Within DFT-r2SCAN, HoPtAu (space group P-62m) is found to have a formation energy of -1.07 eV/atom. Within MS-B86bl, a neutral Pt vacancy (site 2 of 6) in Pt3Ag2 (space group P1) (30-atom cell) is found to have a density of states within about 0.4 eV of the Fermi level of 0.858 states/eV per atom. Ca3AlN3 (001) (space group P2_1/c, #14) was studied in r2SCAN+rVV10, where its surface energy equals 1.24 J/m2. Within r2SCAN + spin-orbit coupling, CrMn2Co (space group Fm-3m, #225) is found to have an orbital moments (spins along a, Cr) of -0.011 μB, an orbital moments (spins along a, Mn) of 0.006 μB and an orbital moments (spins along a, Co) of 0.045 μB. Ti6C3O2N (space group C2/m) was studied in DFT-r2SCAN, where its electrons per atom (filled shells, Ti 3d) equals 2.6, its band centre from the Fermi level (filled shells, Ti 3d) equals -3.70 eV, its electrons per atom (filled shells, C 2p) equals 3.4, its band centre from the Fermi level (filled shells, C 2p) equals -3.94 eV, its electrons per atom (filled shells, O 2p) equals 5.0 and its band centre from the Fermi level (filled shells, O 2p) equals -6.61 eV. Within DFT-HSE06, F-43m AlSb(100) on P-4m2 CdZnTe2(001) [zincblende (100)], fit 4 (remark: not checked against measurements) is found to have a valence offset (film less substrate) of 0.07 eV and a conduction offset (film less substrate) of 0.09 eV. Within r2SCAN with HSE06 band edges, silicon on the magnesium site (Si_Mg) in high-pressure clinoenstatite (MgSiO3) (Wyckoff 4e, fractional coordinates (0, 0.1, 0.25), defect formation energy minimized over allowed chemical potentials) (remark: further charges may be stable) is found to have a formation energy with Fermi level at valence band top (charge +2) of -5.13 eV and a formation energy with Fermi level at valence band top (charge 0) of 4.47 eV. Within DFT-r2SCAN, Ca2InGaF8 (space group P2/m, #10) is found to have an elastic constant (C44) of 12.8 GPa, an elastic constant (C55) of 47.7 GPa, an elastic constant (C66) of 5.2 GPa, an elastic constant (C15) of 16.2 GPa, an elastic constant (C25) of 6.6 GPa and an elastic constant (C35) of 19.2 GPa. Rb3MnCl5 (space group I4/mcm) was studied in DFT-HSE06, where its sizes of the largest moments within atomic spheres (Mn) equals 4.31 μB. Ba4MgCdBi4 (space group Cm, #8) was studied in DFT-r2SCAN, where its volume equals 40.5 Å³/atom. antiperovskite La3PbC was studied in DFT-r2SCAN, where its plasma energy equals 2.9 eV, its root mean square Fermi speed equals 0.44 ×10⁶ m/s, its states of both spins at Fermi level equals 0.49 per eV per atom, its electron phonon coupling lambda equals 0.73, its transport electron phonon coupling equals 0.78 and its phonon energy below which half of the transport coupling lies equals 10 meV. Within DFT-r2SCAN, ZnAlSbTe (space group R3m, #160) is found to have a lattice constant a of 4.348 Å, a lattice constant c of 21.28 Å, a density of 4.886 g/cm³, a mean distance to the nearest neighbour of 2.639 Å, a shortest distance from Sb to its first shell of neighbours of 2.615 Å and a longest distance from Sb to its first shell of neighbours of 2.655 Å. C9H12O8Zn (space group P-1, #2) was studied in DFT-HSE06, where its calculated least direct gap equals 3.64 eV and its calculated band gap with spin-orbit coupling equals 3.61 eV. BaYFe2O5 (space group P4/mmm, #123) was studied in r2SCAN+U, where its electron density of states mass equals 8.8 m_e, its effective density of conduction states at 300 K equals 6.6e+20 per cm³, its distance to the next conduction band of its spin equals 0.47 eV, its hole mass equals 1.6 m_e, its hole density of states mass equals 6.4 m_e and its effective density of valence states at 300 K equals 4.1e+20 per cm³. NaCl-type TbSb was studied in r2SCAN+rVV10, where its states at the Fermi level equals 0.12 per eV per atom. Within rVV10, an isolated sheet of ScInS3 (space group Cmc2_1, #36) (2-layer slab) (remark: doubtful) is found to have an electron effective mass of 0.66 m_e. A carbon-on-oxygen substitution (C_O) in MoO3-II (site multiplicity 2, Wyckoff letter e, coordinates 0.23 0.25 0.45) was studied in DFT-HSE06, where its transition level above valence band (+4/+3) equals 1.41 eV and its transition level below conduction band (+4/+3) equals 2.13 eV. CuZn5 (space group Amm2) was studied in DFT-r2SCAN, where its absorption of a small sphere in water (400 to 700 nm) equals 6.6 μm²/μm³ and its absorption of a small sphere in water (700 to 1350 nm) equals 4.7 μm²/μm³. AgAlP2S6 (space group Fdd2, #43) was studied in DFT-r2SCAN, where its largest clamped film e31f equals 0.18 C/m² and its largest harvesting figure equals 0.28 GPa. Within DFT-r2SCAN, MgPt2 (space group I4_1/amd, #141) is found to have a formation energy of -0.72 eV/atom. Zr3InS (space group Cmcm, #63) was studied in r2SCAN+rVV10, where its bulk modulus equals 122 GPa. CsAuSe2 (space group Cmcm, #63) was studied in r2SCAN+rVV10, where its formation energy equals -0.65 eV/atom. A carbon-on-phosphorus substitution (C_P) in Sr5P8 (space group C2/m, #12) (Wyckoff site 4i, x = 0.29, y = 0, z = 0.74) was studied in r2SCAN+rVV10 with HSE06 band edges, where its emission width at 300 K (electron capture at charge 0) equals 0.40 eV. TlAgMg2S4 (space group I-42m, #121) was studied in r2SCAN shifted to the HSE06 gap, where its calculated onset above band gap equals 0.02 eV, its onset of direct absorption at 10 per μm equals 2.73 eV, its direct absorption at 589 nm equals 1.9 per μm and its efficiency of an ideal solar cell 0.5 μm thick by direct absorption equals 21.0 %. Y3GeO7 (space group C222_1, #20) was studied in DFT-r2SCAN, where its shear modulus equals 85 GPa and its Young's modulus equals 218 GPa. Within r2SCAN+rVV10, Sr5Al2Sb6 (space group Pnma, #62) is found to have an electrons per atom (filled shells, Al 3p) of 2.0, an electrons per atom (filled shells, Sb 5s) of 1.7, a band centre from the valence band top (filled shells, Sb 5s) of -8.87 eV, an electrons per atom (filled shells, Sb 5p) of 4.3 and a band centre from the valence band top (filled shells, Sb 5p) of -1.91 eV. Within r2SCAN+rVV10, C7H7MgNO6 (space group C2/c, #15) is found to have a calculated band gap of 3.79 eV. TlBiSeS (space group R3m, #160) was studied in DFT-HSE06, where its calculated least direct gap equals 0.67 eV, its calculated band gap with spin-orbit coupling equals 0.09 eV and its calculated least direct gap with spin-orbit coupling equals 0.09 eV. Measurements on TlBiSeS (trigonal layered, hexagonal setting, S/Se disordered, R-3m) find a band gap of 0.03 eV (2 K, infrared magneto-transmission). Within r2SCAN+rVV10, BaPdBi3 (space group Pmn2_1, #31) is found to have a formation energy of -0.55 eV/atom. Within DFT-HSE06, Ca3PBr3 (space group Pm-3m) is found to have a lowest optical phonon at the zone centre (negative if imaginary) of 42.81 cm⁻¹. LaPd5Ga2 (space group Immm, #71) was studied in DFT-r2SCAN, where its states at the Fermi level per eV per atom of its element (La 5d) equals 0.85, its states at the Fermi level per eV per atom of its element (La 4f) equals 0.076, its states at the Fermi level per eV per atom of its element (Pd 4d) equals 0.19, its states at the Fermi level per eV per atom of its element (Ga 4s) equals 0.061 and its states at the Fermi level per eV per atom of its element (Ga 4p) equals 0.53. BaLaPt2Sb2 (space group P-3m1, #164) was studied in r2SCAN+rVV10, where its shear modulus equals 30.5 GPa, its Young's modulus equals 81.1 GPa, its Poisson ratio equals 0.33, its density equals 9.20 g/cm³, its hydrostatic bulk modulus equals 74.7 GPa and its universal anisotropy index equals 0.56.